According to r2SCAN meta-GGA, Ag9In4 with Fe on 7 of 36 Ag sites (remark: it fails the test of stability) has a volume change on forming from the elements of -5.91 %, a heat of formation of 0.0310 eV/atom and an energy above competing phases of 0.078 eV/atom. At the r2SCAN meta-GGA level, Pt9Cu2Ag (P4/mmm, no. 123) shows an energy above hull of 23 meV/atom, a cohesive energy of 5.24 eV/atom, a states at Fermi level of 0.76 per eV per atom, an unenhanced Sommerfeld coefficient of 21.6 mJ/(mol K²), a density of 18.59 g/cm³ and a formation energy with spin-orbit coupling of -0.072 eV/atom. According to r2SCAN meta-GGA, Nb6NiGa2 (P-62m) has an energy above hull of 47 meV/atom, a cohesive energy of 5.70 eV/atom, a states at Fermi level of 0.69 per eV per atom, an unenhanced Sommerfeld coefficient of 14.67 mJ/(mol K²) and a density of 8.32 g/cm³. According to PBEsol, harmonic, at constant volume, CrB2 (R-3m) has a harmonic heat capacity at 298 K by PBEsol of 44.1 J/(mol K). As measured, CrB2 (P6/mmm) has a heat capacity of 53.64 J/(mol K) (298.15 K). At the r2SCAN meta-GGA level, SrZn2InGa (I4mm) shows an energy above hull of 50 meV/atom, a cohesive energy of 2.37 eV/atom, a states at Fermi level of 0.31 per eV per atom, an unenhanced Sommerfeld coefficient of 3.65 mJ/(mol K²) and a density of 6.06 g/cm³. At the PBEsol+DMFT level, Sc3Ni (Cmcm, no. 63) shows an electronic heat capacity coefficient γ of 12.044 mJ/(mol K²). At the PBEsol+DMFT level, the Ga2V2O7 (010) surface (C2/m, no. 12) (slab thickness = 8.5 Å) shows an electronic heat capacity coefficient γ of 63.97 mJ/(mol K²). According to PBEsol+DMFT, Sc3VRu4 (R-3m, no. 166) has an electronic heat capacity coefficient γ of 10.272 mJ/(mol K²). At the PET-OMAD-S (machine-learned potential) level, α-CdSO4 (Pmn21, no. 31) (P = 8 GPa) shows a lowest optical phonon at the zone centre (negative if imaginary) of 57.84 cm⁻¹, a mean linear thermal expansion coefficient at 300 K of 7.863 10⁻⁶/K, a mean Grüneisen parameter at 300 K of 1.078, a heat capacity at constant pressure at 300 K of 100.68 J/(mol K) and an entropy at 298.15 K of 119.34 J/(mol K). In experiments on CdSO4 (Pmn21) at ambient pressure, the heat capacity is 99.6 J/(mol K) (298.15 K, calorimetry). In experiments on CdSO4 (orthorhombic, Pmn21) at ambient pressure, the standard entropy is 123 J/(mol K) (298 K). According to r2SCAN meta-GGA, amorphous Hf58Cu42 (remark: a learned potential made the glass) has a vibrational entropy at 300 K of 4.91 k_B per atom and a zero-point energy of 23.5 meV/atom. According to r2SCAN meta-GGA, La2Pt5Ga3 (Ibam, no. 72) has an energy above hull of 19 meV/atom, a cohesive energy of 5.52 eV/atom, a states at Fermi level of 0.52 per eV per atom, an unenhanced Sommerfeld coefficient of 12.3 mJ/(mol K²), a density of 12.42 g/cm³ and a formation energy with spin-orbit coupling of -1.015 eV/atom. According to r2SCAN meta-GGA, NiCuSi (P63/mmc) has an energy above hull of 51 meV/atom, a cohesive energy of 4.68 eV/atom, a states at Fermi level of 0.23 per eV per atom, an unenhanced Sommerfeld coefficient of 1.59 mJ/(mol K²) and a density of 7.44 g/cm³.